Computed values

HfGe2O6 in C2/c by DFT-HSE06 -> atomic volume 14.1 Å³/atom
Cu2As2O7 in C2/m, uniaxial strain ∥ [001]: -1.6% by DFT-r2SCAN -> atomic volume 12.3 Å³/atom; vs lab value: unstrained Cu2As2O7 (C2/c): volume = 12.40 Å³/atom (293 K, diffraction)
Mg6STeSe4 in C2/m by DFT-HSE06 -> atomic volume 20.8 Å³/atom
AlGe in P-1 by DFT-r2SCAN -> atomic volume 19.7 Å³/atom
K3TaSeTe3 in R3m, +2.4% uniaxial strain along [1-100] by MACE-MPA-0 (machine-learned potential) -> atomic volume 40.0 Å³/atom
SnZr5 in Cmmm by DFT-r2SCAN -> atomic volume 22.7 Å³/atom
Fe7Y4Ge6 in Im-3m by DFT-r2SCAN -> atomic volume 17.1 Å³/atom
SnSi7 in I-42m by GFN1-xTB (tight binding) -> atomic volume 22.9 Å³/atom
Sn2Cu3Co3 in Pmmm by MACE-MPA-0 (machine-learned potential) -> atomic volume 13.5 Å³/atom
AgP3 in I-42d, NSP calculation by r²SCAN+rVV10 -> atomic volume 19.3 Å³/atom
YLaBa8S10 in P4 by DFT-PBEsol -> atomic volume 29.5 Å³/atom
TiGeO4 in I41/a by SevenNet-0 (machine-learned potential) -> atomic volume 9.9 Å³/atom
Cs4RuO5 in C2 by DFT-r2SCAN -> atomic volume 23.5 Å³/atom
Cu5Au3 in Cmmm, P = 9 GPa by DFT-r2SCAN -> atomic volume 13.2 Å³/atom
Ga5TiO4 in P21/c by DFT-r2SCAN -> atomic volume 14.7 Å³/atom
RhScTe in F-43m, (001)-plane biaxial strain: +0.75% by DFT-PBEsol -> atomic volume 20.5 Å³/atom